r2SCAN gives intermetallic ZrPtIn₂ (space group Cmcm) a density of states at the Fermi level of 0.33 per eV per atom.
MACE-MPA-0 (machine-learned potential) gives NaSr₂AcTe₂Se₂ (space group P2/m) a ΔE_f of -1.7 eV per atom.
r2SCAN+rVV10 gives La4Ir2Ag (space group R-3m) a B_0 of 34 GPa.
r2SCAN+rVV10 gives C₆H₉Br₂IN₂ (space group P-1) a calculated VBM–CBM gap of 2.3 eV.
r2SCAN+rVV10 gives cubic ZnS(110) on a tetragonal CuGaS₂(110) substrate a work of separation (WoS) of 1.34 J m⁻², a shortest interfacial contact distance of 2.27 Å and an interface dipole Δ of -0.18 eV.
r2SCAN predicts that intermetallic EuRuGa (space group P4/nmm) has an unscreened Drude plasma frequency ħω_p of 3.02 eV, a minimum unscreened plasma energy over polarizations of 2.56 eV, a position of the lowest plasmon resonance of 12.55 eV, a fraction of incident sunlight absorbed by an opaque specimen of 52 %, a visible light transmittance of a 10 nm film of 28 % and a spectral extent of optical hyperbolicity of 0.00 eV.
r2SCAN with HSE06's shift gives a-Se₀.₇₃Ge₀.₁₉S₀.₀₈ (remark: a learned potential made the glass; this method failed a lab check: Tauc gap, between like materials) a calculated E_g (Tauc) of 1.697 eV.
HSE06 gives LiNbO₂ (lithium niobium oxide) (space group R3m) a calculated VBM–CBM gap of 2.5 eV.
HSE06 predicts that SnVF₄ (tin vanadium fluoride) (space group C2/c) has a maximum absolute site-projected moment within V spheres of 2.26 μB.
PBEsol predicts that AlNbO₄ (aluminum niobium oxide) (space group I-4m2) (+1% biaxial strain in the (001) plane) has an atomic volume of 12 Å³ per atom.
r2SCAN+rVV10 with HSE06 band edges predicts that the ZrNI/MoSe₂ vdW heterojunction (remark: this method failed a lab check: barrier for holes) has a valence band offset E_v(MoSe₂) − E_v(ZrNI) of -0.225 eV.
r2SCAN with HSE06 band edges predicts that C substituting for P (C_P) in Zn₂Si₂AsP₃ (space group C2) (site 2b at 0 0.74 0.5, in the growth that favours it most) has a defect formation energy at the valence band maximum (q = 0) of 2.44 eV and a defect formation energy at the valence band maximum (q = -1) of 2.47 eV.
r2SCAN+rVV10 gives Ag₂SnSe₃ (silver tin selenide) (space group Cmc2₁) a single-crystal elastic constant C11 of 57.7 GPa, a single-crystal elastic constant C12 of 42.6 GPa, a single-crystal elastic constant C13 of 38.7 GPa, a single-crystal elastic constant C22 of 65.1 GPa, a single-crystal elastic constant C23 of 41.1 GPa and a single-crystal elastic constant C33 of 76.9 GPa.
PBEsol predicts that intermetallic LaZr₂Ir₂ (space group I4/mmm) has a ρ_0λ within the basal plane of 13.94 10⁻¹⁶ Ω m², a ρλ along the c-axis of 19.90 10⁻¹⁶ Ω m², a Poisson's ratio (Voigt–Reuss–Hill average) of 0.388, a polycrystalline longitudinal elastic wave velocity v_l of 4.133 km s⁻¹, a v_t (polycrystal) of 1.768 km s⁻¹ and an elastic-constant Debye temperature T_D of 211.6 K.
r2SCAN predicts that Mg2RuO4 (space group P4122) has a mean sound velocity (Debye average) of 4.22 km s⁻¹, a maximum speed of sound in any direction of 7.71 km s⁻¹, a slowest speed of sound in any crystal direction of 3.16 km s⁻¹, a polycrystalline specific acoustic impedance ρv_L of 34.4 MRayl and a κ_min (Cahill, 300 K) of 1.33 W/m-K.
r2SCAN gives Sr₂NiPdN (strontium nickel palladium nitride) (space group P4/mmm) a mean Bader effective charge Q_B of Sr of 1.36 e, a mean Bader effective charge Q_B of Ni of 0.06 e, a mean Bader effective charge Q_B of Pd of -1.32 e and a mean Bader effective charge Q_B of N of -1.47 e.
r2SCAN+rVV10 gives TlCdRhCl6 (space group P312) a CBM effective mass of 1.50 m_e.
PBEsol gives the intermetallic Pd₃Ag (0001) surface (space group P6₃/mmc) (9.1 Å film) an E_vac − E_F of 5.2 eV.
HSE06 predicts that Ga₂Ge₂O₇ (space group C2/c) (remark: without LO-TO splitting) has an ω_max(Γ) of 950 cm-1.
HSE06 + SOC gives electrons in Ba3Ga3NbSi2O14 (space group P321) a Seebeck coefficient (1e+18 cm⁻³ doping, 300 K) of -590 μV/K, a Seebeck coefficient (1e+19 cm⁻³ doping, 300 K) of -394 μV/K, a Seebeck coefficient (1e+20 cm⁻³ doping, 300 K) of -212 μV/K and a Seebeck coefficient (1e+21 cm⁻³ doping, 300 K) of -63 μV/K.
r2SCAN predicts that perovskite KMgF₃ (space group Pm-3m) has a calculated VBM–CBM gap of 8.3 eV.
r2SCAN+rVV10 gives Ca₃Te₂ (calcium telluride) (space group R-3m) a Ca 3d contribution to N(E_F) in states per eV per Ca atom of 0.26, a Te 5s contribution to N(E_F) in states per eV per Te atom of 0.002 and a Te 5p contribution to N(E_F) in states per eV per Te atom of 0.017.
r2SCAN predicts that the intermetallic RuCo₅Al₆ (010) surface (space group Cmmm) (12.1 Å film) has a density of electronic states g(E) within roughly 0.2 eV on either side of the Fermi level of 0.475 states/eV per atom.
r2SCAN+U gives FeVMoO₇ (iron vanadium molybdenum oxide) (space group P-1) a T_N of 3.0 K, a magnetic transition temperature from mean-field theory (MFT) of 14 K, a paramagnetic Curie temperature θ_p of -29 K, a magnon band width of 2.0 meV and a max. magnon speed of 0.92 km s⁻¹. In experiments on it, the Néel temperature is 10.8 K.
r2SCAN+rVV10 gives C₇H₁₂N₄O₃S (space group P2₁) a b-axis hole effective mass of 6.9 m_e, a hole effective mass at 3° from the a axis of 8.7 m_e and an effective mass of holes at 3° to the ab-plane normal of 25 m_e.
r2SCAN+U predicts that YbCoGaO4 (space group R3m) has an E(VB) − E(VB−1) in the spin channel of the valence-band maximum of 0.00 eV.
r2SCAN + SOC predicts that Ag₂PbGeS₄ (space group Ama2) (remark: The undoped crystal's own electrons and holes change the coefficient by 10 μV/K or more up to 10¹⁸ per cm³ at 900 K, and the second set's often at heavier doping and lower temperature too. Those values hang on the gap, and on giving electrons and holes the same relaxation time. r2SCAN usually makes a gap too narrow) has an a-axis electrical conductivity per relaxation time σ/τ of the undoped material at 600 K of 1.7e-05 ×10¹⁸ per Ω m s, an a-axis electrical conductivity per relaxation time σ/τ of the undoped material at 900 K of 0.0022 ×10¹⁸ per Ω m s, a ratio of b-axis electrical conductivity to relaxation time at 600 K without doping of 3e-05 ×10¹⁸ per Ω m s, a ratio of b-axis electrical conductivity to relaxation time at 900 K without doping of 0.0038 ×10¹⁸ per Ω m s, a conductivity-to-relaxation-time ratio (undoped, c direction, 600 K) of 2.6e-05 ×10¹⁸ per Ω m s and a conductivity-to-relaxation-time ratio (undoped, c direction, 900 K) of 0.0030 ×10¹⁸ per Ω m s.
r2SCAN + SOC predicts that Ag₂GeSiTe₄ (space group Fmm2) (remark: The undoped crystal's own electrons and holes change the coefficient by 10 μV/K or more up to 10¹⁸ per cm³ at 300 K, up to 10¹⁹ at 600 K and up to 10²⁰ at 900 K, and the second set's often at heavier doping and lower temperature too. Those values, of which some even have their sign reversed, hang on the gap, and on giving electrons and holes the same relaxation time. r2SCAN usually makes a gap too narrow. HSE06 gives these bands a gap of 0.41 eV) has an intrinsic conductivity normalised by the relaxation time τ at room temperature of 0.14 ×10¹⁸ per Ω m s, an intrinsic conductivity normalised by the relaxation time τ at 600 K of 1.0 ×10¹⁸ per Ω m s and an intrinsic conductivity normalised by the relaxation time τ at 900 K of 2.7 ×10¹⁸ per Ω m s.
HSE06+BSE predicts that ZrSnO₄ (zirconium tin oxide) (space group I-4m2) has an E_B of the lowest-lying direct exciton of 0.551 eV, a lowest bright exciton energy of 4.720 eV and a refractive index at 589 nm including excitonic effects of 2.025.
r2SCAN gives Au4BiSb3 (space group Pm-3m) a spectral reflectance R(λ) at 450 nm of 83 %, a spectral reflectance R(λ) at 550 nm of 77 %, a spectral reflectance R(λ) at 633 nm of 76 % and a spectral reflectance R(λ) at 650 nm of 77 %.
r2SCAN gives YIrBN (space group P4/nmm) (remark: metallic, and in good metals electrons carry most of the heat) a bulk modulus divided by modulus of rigidity of 2.02, a longitudinal sound velocity v_L of 6.11 km s⁻¹, a transverse sound velocity of 3.34 km s⁻¹, a Debye-averaged speed of sound of 3.72 km s⁻¹, a Debye temperature (Θ_D) of 472 K and a minimum lattice thermal conductivity of 1.3 W/m-K.
PBEsol gives Ta₂NbAsP₂ (space group Amm2) a B_0 of 201 GPa.